PBEsol, harmonic, at constant volume gives Al₂LiNi [Fm3̄m] (element: Li) a constant-volume heat capacity at 298 K (PBEsol, harmonic approximation) of 83.6 J/(mol K).
r²SCAN+rVV10, harmonic gives AsCsSr [P4/nmm] (element: Cs) an upper-to-lower edge frequency ratio of the lowest phonon band gap (r2SCAN, 1 if no gap) of 1, a vibrational zero-point energy at the r²SCAN level of 16.8 meV/atom, a r2SCAN vibrational entropy at 298 K of 150.6 J/(mol K), an isochoric heat capacity at 298 K from r2SCAN harmonic lattice dynamics of 73.2 J/(mol K), an average vibrational frequency of Cs (r2SCAN) of 44 1/cm and a single-axis r.m.s. atomic displacement √⟨u²⟩ of Cs at T = 298 K (r2SCAN with van der Waals correction) of 0.211 Å.
PBEsol, harmonic predicts that LuY2O4I [Cmc21] has a ratio of upper to lower edge frequency of the lowest phonon band gap (PBEsol, 1 if no gap) of 1.06, a PBEsol zero-point energy of 51.7 meV/atom and a phonon entropy at 298 K calculated with the PBEsol functional of 204.8 J/(mol K).
a learned potential, quasi-harmonic to first order, at constant pressure, on a structure that the potential relaxed and DFT didn't predicts that O₆SnTa₂ [C2/c] has a molar heat capacity C_p at 300 K using a machine-learning force field of 173.7 J/(mol K).
PBEsol, quasi-harmonic to first order, at constant pressure, with the electrons' part, if any gives B₂C₆Sr [Fmm2] a heat capacity at constant pressure at 300 K by PBEsol of 101.7 J/(mol K).
a learned potential, harmonic, on a structure that the potential relaxed and DFT didn't gives O₈P₂Zn₃ [P2₁/c] (element: Zn) an edge ratio ν_high/ν_low of the lowest-lying vibrational band gap predicted by an ML potential (1 for a gapless spectrum) of 1.04, a MLIP zero-point energy E_ZPE of 86.6 meV/atom, a S_vib (298 K, MLIP) of 226 J/(mol K), a MLIP-predicted mean zinc phonon frequency of 175 1/cm and a MLIP-predicted per-axis RMS thermal displacement of Zn atoms at 298 K of 0.087 Å. In experiments on O8P2Zn3 (phase not stated), the standard entropy is 237 J/(mol K) (298 K).
PET-OMat, quasi-harmonic to first order, at constant pressure (on a structure that the potential relaxed and DFT didn't) predicts that As₂NiO₆ [P3̄1m] has a molar heat capacity C_p at 300 K using a machine-learning force field of 161.1 J/(mol K).
PBEsol, quasi-harmonic to first order, at constant pressure, with the electrons' part, if any gives rock-salt NdSe [Fm3̄m] a heat capacity at constant pressure at 300 K by PBEsol of 49.8 J/(mol K). Measurements on NdSe (Fm-3m) find a heat capacity of 11.797 cal/(mol K) (298 K).
PET-OMAD-S (machine-learned potential) gives chalcopyrite LiGaTe2 [I-42d] (at 0.5 GPa) a lowest optical-branch frequency at the BZ center (negative for an imaginary mode) of 42.67 1/cm, a mean linear expansion coefficient α at 300 K of 14.16 ppm/K, an average Grüneisen parameter at 300 K of 0.963, a C_p(300 K) of 93.64 J/(mol K) and an entropy at 298.15 K of 152.40 J/(mol K). In experiments on LiGaTe2 (chalcopyrite, I-42d) at ambient pressure, the linear thermal expansion coefficient is 9.8 10⁻⁶/K (303 to 563 K, variable-temperature powder XRD).
PET-OMAD-S (machine-learned potential) gives chalcopyrite AgAlTe₂ a lowest optical-branch frequency at the BZ center (negative for an imaginary mode) of 30.57 1/cm, a mean linear expansion coefficient α at 300 K of 5.990 ppm/K, an average Grüneisen parameter at 300 K of 0.652, a C_p(300 K) of 94.76 J/(mol K) and an entropy at 298.15 K of 167.36 J/(mol K).
PBEsol, harmonic predicts that PtSnTh [F4̄3m] (element: Sn) has a ratio of upper to lower edge frequency of the lowest phonon band gap (PBEsol, 1 if no gap) of 1, a PBEsol zero-point energy of 19.8 meV/atom, a phonon entropy at 298 K calculated with the PBEsol functional of 130.5 J/(mol K), a constant-volume heat capacity at 298 K (PBEsol, harmonic approximation) of 72.9 J/(mol K), an average Sn vibrational frequency (PBEsol) of 123 1/cm and a DFT-PBEsol per-axis ⟨u²⟩^(1/2) of Sn at T = 298 K of 0.078 Å.
PET-OMAD-S (machine-learned potential) gives rock-salt NaCl [Fm-3m] (at 2 GPa) a mean linear expansion coefficient α at 300 K of 26.47 ppm/K, an average Grüneisen parameter at 300 K of 1.467, a C_p(300 K) of 49.00 J/(mol K) and an entropy at 298.15 K of 67.28 J/(mol K). Measurements on NaCl (Fm-3m) at ambient pressure find a Grüneisen parameter of 1.6 and a standard entropy of 17.2 cal/(mol K) (298 K, heat capacity integration). Measurements on NaCl (halite, Fm-3m) at ambient pressure find a linear thermal expansion coefficient of 39.6 10⁻⁶/K (298 K) and a heat capacity of 50.5 J/(mol K) (300 K).
a learned potential, quasi-harmonic to first order, at constant pressure, on a structure that the potential relaxed and DFT didn't predicts that Cs4FeS2I2 [Immm] has a molar heat capacity C_p at 300 K using a machine-learning force field of 232.2 J/(mol K).
PBEsol predicts that full-Heusler HfNi₂Sn has a lowest optical-branch frequency at the BZ center (negative for an imaginary mode) of 118.0 1/cm, a mean linear expansion coefficient α at 300 K of 12.84 ppm/K, an average Grüneisen parameter at 300 K of 2.431, a C_p(300 K) of 100.40 J/(mol K) and an entropy at 298.15 K of 156.96 J/(mol K).
PBEsol predicts that RhGa [P213] has a lowest optical-branch frequency at the BZ center (negative for an imaginary mode) of 111.0 1/cm, a mean linear expansion coefficient α at 300 K of 9.594 ppm/K, an average Grüneisen parameter at 300 K of 2.006, a C_p(300 K) of 47.82 J/(mol K) and an entropy at 298.15 K of 64.26 J/(mol K).
PBEsol+DMFT at 600 K with a fixed double counting gives CoFeSeS3 [Pm] (double counting: fixed, kelvin: 600) a proportion of states on the magnetic ions at the poorer edge of the DMFT band gap, defined as 0 if the gap is absent or set by a broad band of 0.0 % and an electronic heat capacity coefficient by DMFT of 24.0 mJ/(mol K²).
PET-OMAD-S (machine-learned potential) predicts that HgO₂Rb₂ [I4/mmm] has a lowest optical-branch frequency at the BZ center (negative for an imaginary mode) of 60.75 1/cm, a mean linear expansion coefficient α at 300 K of 28.69 ppm/K, a linear thermal expansivity normal to the c-axis at 300 K of 36.76 ppm/K, a CTE ∥ c at 300 K of 12.55 ppm/K, an average Grüneisen parameter at 300 K of 1.409 and a C_p(300 K) of 117.40 J/(mol K).
a learned potential, harmonic, at constant volume, on a structure that the potential relaxed and DFT didn't gives HfBeGe [P63/mmc] (element: Ge) a lattice specific heat C_v at 298 K (harmonic phonons, ML potential) of 61.8 J/(mol K).
PBEsol predicts that Heusler Au₂InY [Fm3̄m] has a lowest optical-branch frequency at the BZ center (negative for an imaginary mode) of 69.35 1/cm, a mean linear expansion coefficient α at 300 K of 15.29 ppm/K, an average Grüneisen parameter at 300 K of 2.425, a C_p(300 K) of 102.16 J/(mol K) and an entropy at 298.15 K of 196.92 J/(mol K).
PET-OMAD-S (machine-learned potential) gives BaMg₄Sb₄Sr [C2/m] a mean linear expansion coefficient α at 300 K of 14.64 ppm/K, an average Grüneisen parameter at 300 K of 1.278, a C_p(300 K) of 242.6 J/(mol K) and an entropy at 298.15 K of 389.9 J/(mol K).
a learned potential, quasi-harmonic to first order, at constant pressure, on a structure that the potential relaxed and DFT didn't gives Sc2Zr3Sn3B [P63/mcm] a molar heat capacity C_p at 300 K using a machine-learning force field of 207.0 J/(mol K).
PET-OMAD-S (machine-learned potential) gives GaInLi₂Te₄ [I4̄] a mean linear expansion coefficient α at 300 K of 12.39 ppm/K, an average Grüneisen parameter at 300 K of 0.785, a C_p(300 K) of 188.32 J/(mol K) and an entropy at 298.15 K of 318.16 J/(mol K).
PET-OMAD, quasi-harmonic to first order, at constant pressure, on a structure that the potential relaxed and DFT didn't predicts that Cu₂In₃Sn [Fmm2] has a molar heat capacity C_p at 300 K using a machine-learning force field of 155.4 J/(mol K).
a learned potential, harmonic, on a structure that the potential relaxed and DFT didn't predicts that AlGdO₆W [P3̄1c] has an edge ratio ν_high/ν_low of the lowest-lying vibrational band gap predicted by an ML potential (1 for a gapless spectrum) of 1.09, a MLIP zero-point energy E_ZPE of 73.7 meV/atom and a S_vib (298 K, MLIP) of 163.8 J/(mol K).
PBEsol gives Al₃Cu [Pm3̄m] a lowest optical-branch frequency at the BZ center (negative for an imaginary mode) of 113.8 1/cm, a mean linear expansion coefficient α at 300 K of 21.05 ppm/K, an average Grüneisen parameter at 300 K of 2.428, a C_p(300 K) of 96.88 J/(mol K) and an entropy at 298.15 K of 124.72 J/(mol K).
a learned potential, quasi-harmonic to first order, at constant pressure, on a structure that the potential relaxed and DFT didn't gives BF₄Na [P6₂22] a molar heat capacity C_p at 300 K using a machine-learning force field of 111.0 J/(mol K). In the lab, BF4Na (Cmcm) shows a heat capacity of 120.3 J/(mol K) (298 K).
PET-OMAD-S (machine-learned potential) gives rock-salt YAs [Fm-3m] a mean linear expansion coefficient α at 300 K of 8.859 ppm/K, an average Grüneisen parameter at 300 K of 1.362, a C_p(300 K) of 48.10 J/(mol K) and an entropy at 298.15 K of 68.22 J/(mol K).
PBEsol predicts that Pb2SnS3 [P-3m1] has a lowest optical-branch frequency at the BZ center (negative for an imaginary mode) of 47.92 1/cm, a mean linear expansion coefficient α at 300 K of 21.36 ppm/K, a linear thermal expansivity normal to the c-axis at 300 K of 22.77 ppm/K, a CTE ∥ c at 300 K of 18.55 ppm/K, an average Grüneisen parameter at 300 K of 2.413 and a C_p(300 K) of 151.68 J/(mol K).
PBEsol, quasi-harmonic to first order, at constant pressure, with the electrons' part, if any gives B₂Mg₂Rh₅Zn [P4/mbm] a heat capacity at constant pressure at 300 K by PBEsol of 222 J/(mol K).
PBEsol gives C₃Nb₂Ti [Immm] a lowest optical-branch frequency at the BZ center (negative for an imaginary mode) of 192.4 1/cm, a mean linear expansion coefficient α at 300 K of 5.420 ppm/K, an average Grüneisen parameter at 300 K of 1.745, a C_p(300 K) of 109.86 J/(mol K) and an entropy at 298.15 K of 95.64 J/(mol K).
PET-OMat, quasi-harmonic to first order, at constant pressure (on a structure that the potential relaxed and DFT didn't) predicts that LaNbO₆Ti [P3] has a molar heat capacity C_p at 300 K using a machine-learning force field of 176.4 J/(mol K).
a learned potential, harmonic, at constant volume, on a structure that the potential relaxed and DFT didn't gives Er3Ni2Al2Si2 [Amm2] a lattice specific heat C_v at 298 K (harmonic phonons, ML potential) of 206.1 J/(mol K).